CuK5Sb2 [R-3m, #166] by r2SCAN+rVV10 -> isochoric heat capacity (50 K) 114.4 J/(mol K), isochoric heat capacity (100 K) 168.0 J/(mol K), isochoric heat capacity (200 K) 190.4 J/(mol K), isochoric heat capacity (298 K) 195.2 J/(mol K), isochoric heat capacity (600 K) 198.4 J/(mol K), isochoric heat capacity (1000 K) 199.2 J/(mol K)
AlZr3C [Cmcm, #63] by r2SCAN -> isochoric heat capacity (50 K) 20.0 J/(mol K), isochoric heat capacity (100 K) 57.5 J/(mol K), isochoric heat capacity (200 K) 93.5 J/(mol K), isochoric heat capacity (298 K) 108.0 J/(mol K), isochoric heat capacity (600 K) 120.0 J/(mol K), isochoric heat capacity (1000 K) 123.0 J/(mol K)
Co2BaGe2 [I4/mmm, #139] by r2SCAN -> isochoric heat capacity (50 K) 41.0 J/(mol K), isochoric heat capacity (100 K) 81.0 J/(mol K), isochoric heat capacity (200 K) 109.5 J/(mol K), isochoric heat capacity (298 K) 117.5 J/(mol K), isochoric heat capacity (600 K) 123.0 J/(mol K), isochoric heat capacity (1000 K) 124.0 J/(mol K)
La4Si2O7S3 [I4_1/amd, #141] by r2SCAN -> isochoric heat capacity (50 K) 66 J/(mol K), isochoric heat capacity (100 K) 160 J/(mol K), isochoric heat capacity (200 K) 259 J/(mol K), isochoric heat capacity (298 K) 309 J/(mol K), isochoric heat capacity (600 K) 368 J/(mol K), isochoric heat capacity (1000 K) 387 J/(mol K)
Cr8Fe3MgO16 [P-4m2, #115] by r2SCAN+U -> isochoric heat capacity (50 K) 39 J/(mol K), isochoric heat capacity (100 K) 148 J/(mol K), isochoric heat capacity (200 K) 372 J/(mol K), isochoric heat capacity (298 K) 507 J/(mol K), isochoric heat capacity (600 K) 641 J/(mol K), isochoric heat capacity (1000 K) 678 J/(mol K)
BaY2Te4 [Pnma] by r2SCAN+rVV10 -> isochoric heat capacity (50 K) 91.7 J/(mol K), isochoric heat capacity (100 K) 143.5 J/(mol K), isochoric heat capacity (200 K) 165.9 J/(mol K), isochoric heat capacity (298 K) 170.8 J/(mol K), isochoric heat capacity (600 K) 173.6 J/(mol K), isochoric heat capacity (1000 K) 174.3 J/(mol K)
HfInMnS3 [Cmcm, #63] by r2SCAN -> isochoric heat capacity (50 K) 52.2 J/(mol K), isochoric heat capacity (100 K) 91.8 J/(mol K), isochoric heat capacity (200 K) 127.8 J/(mol K), isochoric heat capacity (298 K) 138.6 J/(mol K), isochoric heat capacity (600 K) 147.0 J/(mol K), isochoric heat capacity (1000 K) 148.8 J/(mol K)
HfIn3Sc3Se8 [R-3m, #166] by r2SCAN+rVV10 -> isochoric heat capacity (50 K) 159 J/(mol K), isochoric heat capacity (100 K) 276 J/(mol K), isochoric heat capacity (200 K) 344 J/(mol K), isochoric heat capacity (298 K) 360 J/(mol K), isochoric heat capacity (600 K) 370 J/(mol K), isochoric heat capacity (1000 K) 374 J/(mol K)
B1 holmium monoselenide (HoSe) by r2SCAN -> isochoric heat capacity (50 K) 22.2 J/(mol K), isochoric heat capacity (100 K) 37.6 J/(mol K), isochoric heat capacity (200 K) 46.2 J/(mol K), isochoric heat capacity (298 K) 48.2 J/(mol K), isochoric heat capacity (600 K) 49.4 J/(mol K), isochoric heat capacity (1000 K) 49.8 J/(mol K)
Na2TeO4 [Pbcn] by r2SCAN -> isochoric heat capacity (50 K) 21.7 J/(mol K), isochoric heat capacity (100 K) 58.8 J/(mol K), isochoric heat capacity (200 K) 108.5 J/(mol K), isochoric heat capacity (298 K) 135.1 J/(mol K), isochoric heat capacity (600 K) 162.4 J/(mol K), isochoric heat capacity (1000 K) 170.1 J/(mol K); vs lab value: Na2TeO4 (phase not stated): heat capacity 138.9 J/(mol K) (300 K)
Li8TaNb7O24 [R3] by r2SCAN -> isochoric heat capacity (50 K) 68 J/(mol K), isochoric heat capacity (100 K) 264 J/(mol K), isochoric heat capacity (200 K) 588 J/(mol K), isochoric heat capacity (298 K) 752 J/(mol K), isochoric heat capacity (600 K) 920 J/(mol K), isochoric heat capacity (1000 K) 968 J/(mol K)
RuOCl2 [Immm, #71] by r2SCAN+rVV10 -> isochoric heat capacity (50 K) 14.4 J/(mol K), isochoric heat capacity (100 K) 40.4 J/(mol K), isochoric heat capacity (200 K) 70.8 J/(mol K), isochoric heat capacity (298 K) 83.2 J/(mol K), isochoric heat capacity (600 K) 94.4 J/(mol K), isochoric heat capacity (1000 K) 97.6 J/(mol K)
inverse perovskite Ba3GeO [Pnma, #62] by r2SCAN+rVV10 -> isochoric heat capacity (50 K) 64.0 J/(mol K), isochoric heat capacity (100 K) 97.0 J/(mol K), isochoric heat capacity (200 K) 115.5 J/(mol K), isochoric heat capacity (298 K) 120.5 J/(mol K), isochoric heat capacity (600 K) 123.5 J/(mol K), isochoric heat capacity (1000 K) 124.5 J/(mol K)
Ru3W [P6_3/mmc, #194] by r2SCAN -> isochoric heat capacity (50 K) 23.2 J/(mol K), isochoric heat capacity (100 K) 62.0 J/(mol K), isochoric heat capacity (200 K) 87.6 J/(mol K), isochoric heat capacity (298 K) 94.0 J/(mol K), isochoric heat capacity (600 K) 98.4 J/(mol K), isochoric heat capacity (1000 K) 99.2 J/(mol K)
Gd5As2O10I [C2/m] by r2SCAN -> isochoric heat capacity (50 K) 88 J/(mol K), isochoric heat capacity (100 K) 193 J/(mol K), isochoric heat capacity (200 K) 313 J/(mol K), isochoric heat capacity (298 K) 371 J/(mol K), isochoric heat capacity (600 K) 425 J/(mol K), isochoric heat capacity (1000 K) 439 J/(mol K)
Au2InGa2 [P63/mmc] by r2SCAN -> isochoric heat capacity (50 K) 61.0 J/(mol K), isochoric heat capacity (100 K) 99.5 J/(mol K), isochoric heat capacity (200 K) 117.5 J/(mol K), isochoric heat capacity (298 K) 121.5 J/(mol K), isochoric heat capacity (600 K) 124.0 J/(mol K), isochoric heat capacity (1000 K) 124.5 J/(mol K)
Cr5AlS8 [F-43m, #216] by r2SCAN -> isochoric heat capacity (50 K) 41 J/(mol K), isochoric heat capacity (100 K) 140 J/(mol K), isochoric heat capacity (200 K) 263 J/(mol K), isochoric heat capacity (298 K) 305 J/(mol K), isochoric heat capacity (600 K) 337 J/(mol K), isochoric heat capacity (1000 K) 344 J/(mol K)
Mg2ZnO3 [Cmc21] by r2SCAN -> isochoric heat capacity (50 K) 12.6 J/(mol K), isochoric heat capacity (100 K) 38.4 J/(mol K), isochoric heat capacity (200 K) 84.6 J/(mol K), isochoric heat capacity (298 K) 111.6 J/(mol K), isochoric heat capacity (600 K) 138.0 J/(mol K), isochoric heat capacity (1000 K) 145.2 J/(mol K)
zinc-blende CdTe [F-43m] by r2SCAN+rVV10 -> isochoric heat capacity (50 K) 26.6 J/(mol K), isochoric heat capacity (100 K) 40.8 J/(mol K), isochoric heat capacity (200 K) 47.2 J/(mol K), isochoric heat capacity (298 K) 48.6 J/(mol K), isochoric heat capacity (600 K) 49.6 J/(mol K), isochoric heat capacity (1000 K) 49.8 J/(mol K); vs lab value: heat capacity 50 J/(mol K) (298 K, calorimetry)
BiSr3As [Pmmn, #59] by r2SCAN+rVV10 -> isochoric heat capacity (50 K) 67.5 J/(mol K), isochoric heat capacity (100 K) 103.5 J/(mol K), isochoric heat capacity (200 K) 118.5 J/(mol K), isochoric heat capacity (298 K) 122.0 J/(mol K), isochoric heat capacity (600 K) 124.0 J/(mol K), isochoric heat capacity (1000 K) 124.5 J/(mol K)
PtCa4O6 [R-3c, #167] by r2SCAN -> isochoric heat capacity (50 K) 29 J/(mol K), isochoric heat capacity (100 K) 94 J/(mol K), isochoric heat capacity (200 K) 182 J/(mol K), isochoric heat capacity (298 K) 222 J/(mol K), isochoric heat capacity (600 K) 258 J/(mol K), isochoric heat capacity (1000 K) 268 J/(mol K)
ordered In0.875Al0.125As [F-43m, #216] by r2SCAN+rVV10 -> isochoric heat capacity (50 K) 17.4 J/(mol K), isochoric heat capacity (100 K) 32.6 J/(mol K), isochoric heat capacity (200 K) 44.0 J/(mol K), isochoric heat capacity (298 K) 47.0 J/(mol K), isochoric heat capacity (600 K) 49.2 J/(mol K), isochoric heat capacity (1000 K) 49.6 J/(mol K)
BaMn2O4 [P21/m] by r2SCAN+U -> isochoric heat capacity (50 K) 24.5 J/(mol K), isochoric heat capacity (100 K) 60.9 J/(mol K), isochoric heat capacity (200 K) 112.7 J/(mol K), isochoric heat capacity (298 K) 138.6 J/(mol K), isochoric heat capacity (600 K) 163.8 J/(mol K), isochoric heat capacity (1000 K) 170.8 J/(mol K)
HfZnCa2S5 [Cmc2_1, #36] by r2SCAN -> isochoric heat capacity (50 K) 54.0 J/(mol K), isochoric heat capacity (100 K) 124.2 J/(mol K), isochoric heat capacity (200 K) 187.2 J/(mol K), isochoric heat capacity (298 K) 206.1 J/(mol K), isochoric heat capacity (600 K) 219.6 J/(mol K), isochoric heat capacity (1000 K) 222.3 J/(mol K)
CeBr3 (cerium bromide) [P6_3/m, #176] by r2SCAN+U -> isochoric heat capacity (50 K) 50.4 J/(mol K), isochoric heat capacity (100 K) 81.6 J/(mol K), isochoric heat capacity (200 K) 94.8 J/(mol K), isochoric heat capacity (298 K) 97.6 J/(mol K), isochoric heat capacity (600 K) 99.2 J/(mol K), isochoric heat capacity (1000 K) 99.6 J/(mol K); vs lab value: heat capacity 24.308 cal/(mol K) (298 K)
VTiO4 [C2/m, #12] by r2SCAN+U -> isochoric heat capacity (50 K) 9.6 J/(mol K), isochoric heat capacity (100 K) 36.6 J/(mol K), isochoric heat capacity (200 K) 82.8 J/(mol K), isochoric heat capacity (298 K) 108.6 J/(mol K), isochoric heat capacity (600 K) 136.2 J/(mol K), isochoric heat capacity (1000 K) 144.6 J/(mol K)
SnSi2S6 [C2/c, #15] by r2SCAN -> isochoric heat capacity (50 K) 52.2 J/(mol K), isochoric heat capacity (100 K) 102.6 J/(mol K), isochoric heat capacity (200 K) 162.0 J/(mol K), isochoric heat capacity (298 K) 189.9 J/(mol K), isochoric heat capacity (600 K) 214.2 J/(mol K), isochoric heat capacity (1000 K) 220.5 J/(mol K)
AgYSrTe3 [Pnma, #62] by r2SCAN+rVV10 -> isochoric heat capacity (50 K) 79.8 J/(mol K), isochoric heat capacity (100 K) 124.2 J/(mol K), isochoric heat capacity (200 K) 142.2 J/(mol K), isochoric heat capacity (298 K) 146.4 J/(mol K), isochoric heat capacity (600 K) 148.8 J/(mol K), isochoric heat capacity (1000 K) 149.4 J/(mol K)
CaLa2ZrO6 [R3] by r2SCAN -> isochoric heat capacity (50 K) 37 J/(mol K), isochoric heat capacity (100 K) 94 J/(mol K), isochoric heat capacity (200 K) 171 J/(mol K), isochoric heat capacity (298 K) 206 J/(mol K), isochoric heat capacity (600 K) 237 J/(mol K), isochoric heat capacity (1000 K) 245 J/(mol K)
perovskite strontium hafnium sulfide (SrHfS3) by r2SCAN -> isochoric heat capacity (50 K) 36.5 J/(mol K), isochoric heat capacity (100 K) 75.5 J/(mol K), isochoric heat capacity (200 K) 106.5 J/(mol K), isochoric heat capacity (298 K) 115.5 J/(mol K), isochoric heat capacity (600 K) 122.5 J/(mol K), isochoric heat capacity (1000 K) 124.0 J/(mol K)
TaCu3TeSe3 [R3m, #160] by r2SCAN -> isochoric heat capacity (50 K) 72.0 J/(mol K), isochoric heat capacity (100 K) 138.4 J/(mol K), isochoric heat capacity (200 K) 180.0 J/(mol K), isochoric heat capacity (298 K) 190.4 J/(mol K), isochoric heat capacity (600 K) 196.8 J/(mol K), isochoric heat capacity (1000 K) 198.4 J/(mol K)
C6H10S [C2/c, #15] by r2SCAN+rVV10 -> isochoric heat capacity (50 K) 46 J/(mol K), isochoric heat capacity (100 K) 76 J/(mol K), isochoric heat capacity (200 K) 116 J/(mol K), isochoric heat capacity (298 K) 151 J/(mol K), isochoric heat capacity (600 K) 248 J/(mol K), isochoric heat capacity (1000 K) 316 J/(mol K)